## Re (0001) [P6₃/mmc] on GaSe (0001) [P6₃/mmc]
r²SCAN+rVV10 with HSE06 band edges results
remark: this method failed a lab check: a barrier's change between two metals on one substrate
electron barrier: 0.596 eV
hole barrier: 1.20 eV

## CoInTeO6 [P312]
r²SCAN+U results
electron mass (in the ab plane): 0.35 m_e
electron mass (along c): 0.32 m_e

## Bi2 S1 Se2 [#62]
r²SCAN+rVV10 shifted to the HSE06 gap results
calculated onset above band gap: 0.23 eV
onset of direct absorption at 10 per μm: 2.08 eV
direct absorption at 589 nm: 12 per μm
efficiency of an ideal solar cell 0.5 μm thick by direct absorption: 26.1 %

## Ge2 Ru2 Y1(001) slab [#139], top layer half a layer of Y, then Ge
r²SCAN results
surface energy: 1.29 J/m²

## SrPdGa2 [R-3m], (11-20) surface, 6.5 Å film
PBEsol results
density of states within about 0.2 eV of the Fermi level: 0.860 states/eV per atom

## PtAsP [P213]
r²SCAN results
elastic constant (C11): 380 GPa
elastic constant (C12): 66.0 GPa
elastic constant (C44): 93.2 GPa

## Au1 Ba1 La1 Se2 Te1 [#63], hole self-trapping
r²SCAN+rVV10 results
remark: no self-trapped carrier was found
trapping energy: 0.00 eV

## Hf3 Pb1 [#221]
r²SCAN results
volume: 22.1 Å³ per atom

## GaHfSbO6 [P42nm]
r²SCAN+rVV10 results
magnetic moment: 0.00 μB per atom

## TaPd2 [Immm]
r²SCAN results
reflectance (450 nm): 49 %
reflectance (550 nm): 49 %
reflectance (633 nm): 52 %
reflectance (650 nm): 52 %

## Al1 C2 Mn4 Sn1 [#187]
r²SCAN results
states at Fermi level with spin-orbit coupling: 0.51 per eV per atom

## Ga3 Ni1 Rh2 Sc3 [#189]
r²SCAN results
interband ε2 (3 eV): 14
interband ε2 (5 eV): 8.3

## BaNi3Ag2 [P6/mmm]
vdW-DF2 results
density of states within about 0.2 eV of the Fermi level: 1.112 states/eV per atom

## Ag2 Ba1 Se4 Te1 [#23]
r²SCAN+rVV10 results
remark: has imaginary modes; may be too low, without LO-TO splitting
highest phonon frequency: 195 cm-1

## C2 S3 Te1 Y6 [#12]
r²SCAN results
reflectance (450 nm): 26 %
reflectance (550 nm): 24 %
reflectance (633 nm): 25 %
reflectance (650 nm): 24 %

## O6 Si2 Zr1(110) slab [#15], top layer O, then ZrO, from the bulk band edges
r²SCAN results
surface electron affinity: 1.84 eV

## Br6 Mg1 Na1 Np1 [#163]
r²SCAN+rVV10 results
energy above hull: 55 meV/atom
cohesive energy: 3.64 eV/atom
density: 4.57 g/cm³
formation energy with spin-orbit coupling: -1.753 eV/atom

## Hf1 O1 Se1 [#198], CB electrons
HSE06 with spin–orbit coupling results
Seebeck coefficient at 300 K (doping 1e+18 per cm³): -583 μV/K
Seebeck coefficient at 300 K (doping 1e+19 per cm³): -387 μV/K
Seebeck coefficient at 300 K (doping 1e+20 per cm³): -206 μV/K
Seebeck coefficient at 300 K (doping 1e+21 per cm³): -91 μV/K

## Ir2 Mn1 Ti1 [#123]
r²SCAN results
resistivity times mean free path along worst axis: 23.0 ×10⁻¹⁶ Ω m²

## Rb6U2Mo4O21 [P-1]
r²SCAN results
r2SCAN gap without the coupling: 2.59 eV

## Rb₂Pt₃CmS₆ [#69]
r²SCAN+rVV10 results
electrons per atom (filled shells, Rb 4p): 6.0
band centre from the Fermi level (filled shells, Rb 4p): -10.58 eV
electrons per atom (filled shells, Pt 5d): 8.6
band centre from the Fermi level (filled shells, Pt 5d): -2.76 eV
electrons per atom (filled shells, Cm 6d): 2.1
electrons per atom (filled shells, Cm 5f): 7.1

## Cr1 F6 Sn2 [#15]
HSE06 results
sizes of the largest moments within atomic spheres (Cr): 3.14 μB

## Co1 Mn3 Th2 [#194]
r²SCAN results
bulk modulus: 77 GPa

## Br6 Cs2 Mn1 Sn1 [#225]
r²SCAN+U+rVV10 results
electron density of states mass: 0.88 m_e
effective density of conduction states at 300 K: 2.1e+19 per cm³
distance to the next conduction band of its spin: 0.55 eV
hole mass: 1.2 m_e
hole density of states mass: 2.3 m_e
effective density of valence states at 300 K: 8.8e+19 per cm³

## Cs1 F6 Rb1 Ru1 [#149]
r²SCAN shifted to the HSE06 gap results
calculated onset above band gap: 3.56 eV
onset of direct absorption at 10 per μm: 6.41 eV
direct absorption at 589 nm: 0.00 per μm
efficiency of an ideal solar cell 0.5 μm thick by direct absorption: 1.1 %

## In1 La1 Y2 [#44]
r²SCAN results
interband ε2 (3 eV): 11
interband ε2 (5 eV): 5.5

## Ga5 La4 Y1 [#123]
r²SCAN results
unscreened plasma energy of free electrons: 3.40 eV
least unscreened plasma energy over polarisations: 2.73 eV
lowest plasmon: 12.67 eV
plasmonic quality −ε1/ε2 at 633 nm: 0.23
sunlight absorbed by an opaque piece: 38 %
daylight through a 10 nm film: 18 %

## Ru1 V1 Zr1 [#74]
r²SCAN results
unscreened plasma energy of free electrons: 4.00 eV
least unscreened plasma energy over polarisations: 3.78 eV
lowest plasmon: 10.34 eV
sunlight absorbed by an opaque piece: 37 %
daylight through a 10 nm film: 13 %
width of hyperbolic range: 0.00 eV

## Ba2TiSe4 [P21/m], holes
HSE06 with spin–orbit coupling results
highest power factor over relaxation time (300 K): 16 ×10¹⁰ W/(m K² s)
highest power factor over relaxation time (600 K): 26 ×10¹⁰ W/(m K² s)
highest power factor over relaxation time (900 K): 29 ×10¹⁰ W/(m K² s)

## strontium indate (SrIn₂O₄) [#227]
HSE06 results
calculated least direct gap: 3.30 eV
calculated band gap with spin-orbit coupling: 3.29 eV
experiment: SrIn2O4 (orthorhombic, Pnma): band gap 3.8 eV (powder, UV-vis diffuse reflectance); SrIn2O4 (tunnel structure, Pnma): band gap 3.6 eV

## Ba3 In4 Rh2 [#12]
r²SCAN results
mean Bader charge (Ba): 1.14 e
mean Bader charge (Rh): -0.98 e
mean Bader charge (In): -0.36 e

## Ag3 Sn6 Sr2 [#189]
r²SCAN results
nearest neighbours (Ag–Sn): 2.72 Å
nearest neighbours (Sr–Sn): 3.50 Å